Calculated properties

At the PET-OMAD-S (machine-learned potential) level, hcp In [P63/mmc] (started as Cmcm) shows an average volume per atom of 26 A^3/atom. When In (I4/mmm) is measured, the volume is 26.02 Å³/atom (diffraction).